ordered PbMg0.5Zn0.5Te2 [Pmmm, orthorhombic] was studied in HSEsol, where its DOS near EF (about ±0.2 eV) equals 0.150 states/eV per atom. Within r²SCAN+SOC, Ni6AlTe2 [Cm, monoclinic] is found to have a DOS near EF (about ±0.4 eV) of 0.713 states/eV per atom. Within r²SCAN, Ti6GaSi [P-6m2, hexagonal] is found to have an elastic stiffness constant C11 of 171 GPa, an elastic stiffness constant C12 of 145 GPa, an elastic stiffness constant C13 of 76.9 GPa, an elastic stiffness constant C33 of 262 GPa and an elastic stiffness constant C44 of 71.6 GPa. I4/mcm Hf2Si(101) on Pna21 ZnSiN2(010) was studied in r²SCAN+rVV10 with HSE06 band edges (remark: this method failed a lab check: a barrier's change between two metals on one substrate), where its Schottky barrier Φn equals 2.35 eV and its Schottky barrier Φp equals 2.53 eV. BiNbO4 [Cmc21] was studied in HSE, where its theoretical Eg^dir equals 3.93 eV. As measured, BiNbO4 (P-1) has an optical gap of 3.36 eV (at an unstated temperature, by diffuse reflectance, on a polycrystal). Within MS1, Al2Ga2N2PAs [Cm] (2 + 2 superlattice) is found to have a mean atomic volume of 15.7 Å³ per atom. Within r²SCAN, VMoRuPt [Pmmm, orthorhombic] is found to have a net spin moment of 0.00 Bohr magnetons per atom. Within AM05, Sc2CrAuC [P4/mmm, tetragonal] (at 4 GPa) (remark: doubtful: differences from other cells or methods may come from unequal k-meshes, smearings or other settings) is found to have a largest atomic spin magnetic moment of 1.914 μB. Within r²SCAN+rVV10, NaInSn2Br8 [P2/m, monoclinic] is found to have a theoretical direct band gap with SOC of 1.80 eV. NbNiC [P4/mmm, tetragonal] was studied in GGA-PBEsol, where its theoretical E_gap equals 0.00 eV. NaSrB5O9 [P21/c, monoclinic] was studied in r²SCAN, where its E_above_hull equals 0.0 meV/atom, its cohesive energy Ec equals 6.45 eV per atom and its mass density equals 2.94 g/cm³. Within r²SCAN, LiEuLuS3 [C2/m, monoclinic] is found to have a lithium electric field gradient (Vzz) of -0.12 ×10²¹ V/m², an asymmetry parameter of the electric field gradient at Li of 0.45, an unsigned quadrupole coupling constant (QCC) of Li of 0.115 MHz, a highest Li NQR frequency of 0.059 MHz, a europium electric field gradient (Vzz) of 6.06 ×10²¹ V/m² and an asymmetry parameter of the electric field gradient at Eu of 0.14.